## Ti3Cu4 (I4/mmm, Z = 2, diffraction)
Experimental results
volume of the unit cell: 194.1 Å³, or 13.86 Å³ per atom